Computed values

When Mo2TaS6 [P63/mcm, #193] is calculated with DFT (r2SCAN), the shear modulus is 27 GPa and the Young modulus is 67 GPa.
When Ru2Tm5 [C2/c, #15] is calculated with DFT (r2SCAN), the shear modulus is 30.1 GPa, the Young modulus is 79.1 GPa, the negative ratio of transverse to axial strain is 0.31, the density is 10.2 g/cm3, the K is 69.7 GPa and the universal anisotropy index A^U is 0.44.
We ran DFT (r2SCAN) on MgCu6La4S10 [P-1, #2] and found that its shear modulus is 38.8 GPa, its Young modulus is 100 GPa, its negative ratio of transverse to axial strain is 0.29, its density is 5.22 g/cm3, its K is 78.0 GPa and its universal anisotropy index A^U is 0.33.
We ran DFT (r2SCAN) on Ca3MgIr3 [Cmcm] and found that its shear modulus is 34.3 GPa, its Young modulus is 89.2 GPa, its negative ratio of transverse to axial strain is 0.30, its density is 7.70 g/cm3, its K is 74.3 GPa and its universal anisotropy index A^U is 0.14.
We ran DFT (r2SCAN) on Sn6Ru4Mg [I-42m, #121] and found that its shear modulus is 49.2 GPa, its Young modulus is 130 GPa, its negative ratio of transverse to axial strain is 0.32, its density is 8.26 g/cm3, its K is 121 GPa and its universal anisotropy index A^U is 0.42.
When Sc2NiPd [P4/mmm] is calculated with DFT (r2SCAN), the shear modulus is 44.2 GPa, the Young modulus is 118 GPa, the negative ratio of transverse to axial strain is 0.33, the density is 6.30 g/cm3, the K is 119 GPa and the universal anisotropy index A^U is 0.03.
We ran DFT (r2SCAN) on Ga2Au2La [I4/mmm, #139] and found that its shear modulus is 31.9 GPa, its Young modulus is 86.3 GPa, its negative ratio of transverse to axial strain is 0.35, its density is 10.7 g/cm3, its K is 97.7 GPa and its universal anisotropy index A^U is 0.51.
When SrAu3Al4 [P4/mmm] is calculated with DFT (r2SCAN), the shear modulus is 36.6 GPa, the Young modulus is 96.8 GPa, the negative ratio of transverse to axial strain is 0.32, the density is 8.10 g/cm3, the K is 90.0 GPa and the universal anisotropy index A^U is 0.32.
We ran r2SCAN+rVV10 on AgGeO3 [Pmma, #51] and found that its shear modulus is 29.6 GPa, its Young modulus is 74.3 GPa, its negative ratio of transverse to axial strain is 0.25, its density is 5.94 g/cm3, its K is 29.7 GPa and its universal anisotropy index A^U is 8.6.
When ordered Cd0.5Zn0.5Se [P-4m2, #115] is calculated with r2SCAN+rVV10, the shear modulus is 20.3 GPa, the Young modulus is 54.9 GPa, the negative ratio of transverse to axial strain is 0.35, the density is 5.52 g/cm3, the K is 60.4 GPa and the universal anisotropy index A^U is 0.94.
When Mo5SiAs2 [I4/mcm, #140] is calculated with DFT (r2SCAN), the shear modulus is 82 GPa and the Young modulus is 219 GPa.
When AlRh6Fe [C2/m, #12] is calculated with DFT (r2SCAN), the shear modulus is 111 GPa, the Young modulus is 290 GPa, the negative ratio of transverse to axial strain is 0.30, the density is 10.7 g/cm3, the K is 242 GPa and the universal anisotropy index A^U is 0.71.
When AlAu4Ba2Ge3 [P-4m2, #115] is calculated with DFT (r2SCAN), the shear modulus is 33.5 GPa, the Young modulus is 87.2 GPa, the negative ratio of transverse to axial strain is 0.30, the density is 9.59 g/cm3, the K is 73.1 GPa and the universal anisotropy index A^U is 0.50.
When Ag6Ba5 [Cmmm, #65] is calculated with DFT (r2SCAN), the shear modulus is 11.7 GPa, the Young modulus is 30.1 GPa, the negative ratio of transverse to axial strain is 0.29, the density is 5.78 g/cm3, the K is 23.8 GPa and the universal anisotropy index A^U is 0.29.
We ran DFT (r2SCAN) on CrMoB [Pnma, #62] and found that its shear modulus is 183 GPa, its Young modulus is 458 GPa, its negative ratio of transverse to axial strain is 0.25, its density is 8.25 g/cm3, its K is 312 GPa and its universal anisotropy index A^U is 0.15.
When Cu3Sn [Cmcm] is calculated with DFT (r2SCAN), the shear modulus is 48 GPa and the Young modulus is 127 GPa. Experimentally, it has a shear modulus of 46.7 GPa (by the pulse-echo method) and a Young's modulus of 123.2 GPa (by the pulse-echo method).
When ordered Nb2Ga0.5Al0.5C [P-6m2, #187] is calculated with DFT (r2SCAN), the shear modulus is 117 GPa, the Young modulus is 291 GPa, the negative ratio of transverse to axial strain is 0.24, the density is 7.05 g/cm3, the K is 187 GPa and the universal anisotropy index A^U is 0.20.
When W3Ta4Ti4 [C2/m, #12] is calculated with DFT (r2SCAN), the shear modulus is 70.4 GPa, the Young modulus is 188 GPa, the negative ratio of transverse to axial strain is 0.33, the density is 13 g/cm3, the K is 186 GPa and the universal anisotropy index A^U is 0.07.
We ran DFT (r2SCAN) on Pd6Ca2As [R-3m, #166] and found that its shear modulus is 32.6 GPa, its Young modulus is 89.4 GPa, its negative ratio of transverse to axial strain is 0.37, its density is 8.14 g/cm3, its K is 115 GPa and its universal anisotropy index A^U is 0.36.
When Y6AsP3Se2 [C2/m, #12] is calculated with DFT (r2SCAN), the shear modulus is 59.5 GPa, the Young modulus is 145 GPa, the negative ratio of transverse to axial strain is 0.22, the density is 5.05 g/cm3, the K is 87.0 GPa and the universal anisotropy index A^U is 0.55.
We ran DFT (r2SCAN) on CuMgSnS4 [Imma] and found that its shear modulus is 26.9 GPa, its Young modulus is 71.9 GPa, its negative ratio of transverse to axial strain is 0.34, its density is 4.00 g/cm3, its K is 73.2 GPa and its universal anisotropy index A^U is 0.15.
When Sc5Sb4Te [Immm, #71] is calculated with DFT (r2SCAN), the shear modulus is 43 GPa and the Young modulus is 107 GPa.
We ran r2SCAN+U on Ti2VO6H [P21/c, #14] and found that its shear modulus is 80.8 GPa, its Young modulus is 209 GPa, its negative ratio of transverse to axial strain is 0.29, its density is 4.15 g/cm3, its K is 163 GPa and its universal anisotropy index A^U is 0.57.
When SrYScO4 [Pnma] is calculated with DFT (r2SCAN), the shear modulus is 77 GPa and the Young modulus is 194 GPa.
When SrAs2P [P-1, #2] is calculated with DFT (r2SCAN), the shear modulus is 24 GPa and the Young modulus is 61 GPa.
We ran r2SCAN+U on cobalt indate [Fd-3m, #227] and found that its shear modulus is 60.8 GPa, its Young modulus is 162 GPa, its negative ratio of transverse to axial strain is 0.33, its density is 6.53 g/cm3, its K is 157 GPa and its universal anisotropy index A^U is 0.29.
When Be12Ta [I4/mmm, #139] is calculated with DFT (r2SCAN), the shear modulus is 152 GPa, the Young modulus is 335 GPa, the negative ratio of transverse to axial strain is 0.10, the density is 4.29 g/cm3, the K is 140 GPa and the universal anisotropy index A^U is 0.23. Measurements on Be12Ta (I4/mmm) find a Young's modulus of 310 GPa (266 K) and a density of 4.2 g/cm³ (ceramic, 298 K).
We ran r2SCAN+rVV10 on C12H8BrCuN2 [P-1, #2] and found that its shear modulus is 5.0 GPa, its Young modulus is 12.9 GPa, its negative ratio of transverse to axial strain is 0.28, its density is 1.96 g/cm3, its K is 8.3 GPa and its universal anisotropy index A^U is 6.0.
We ran DFT (r2SCAN) on Rh4MnSr2As3 [P-4m2, #115] and found that its shear modulus is 46.7 GPa, its Young modulus is 124 GPa, its negative ratio of transverse to axial strain is 0.33, its density is 7.78 g/cm3, its K is 120 GPa and its universal anisotropy index A^U is 0.28.
When Al8NiHf2 [P4/mmm, #123] is calculated with DFT (r2SCAN), the shear modulus is 72.4 GPa, the Young modulus is 180 GPa, the negative ratio of transverse to axial strain is 0.24, the density is 5.88 g/cm3, the K is 117 GPa and the universal anisotropy index A^U is 0.07.
We ran DFT (r2SCAN) on GdNaSi2N4 [I-4, #82] and found that its shear modulus is 83 GPa and its Young modulus is 210 GPa.
When Zr6BBi2 [P-62m, #189] is calculated with DFT (r2SCAN), the shear modulus is 64.5 GPa, the Young modulus is 163 GPa, the negative ratio of transverse to axial strain is 0.26, the density is 8.40 g/cm3, the K is 114 GPa and the universal anisotropy index A^U is 0.18.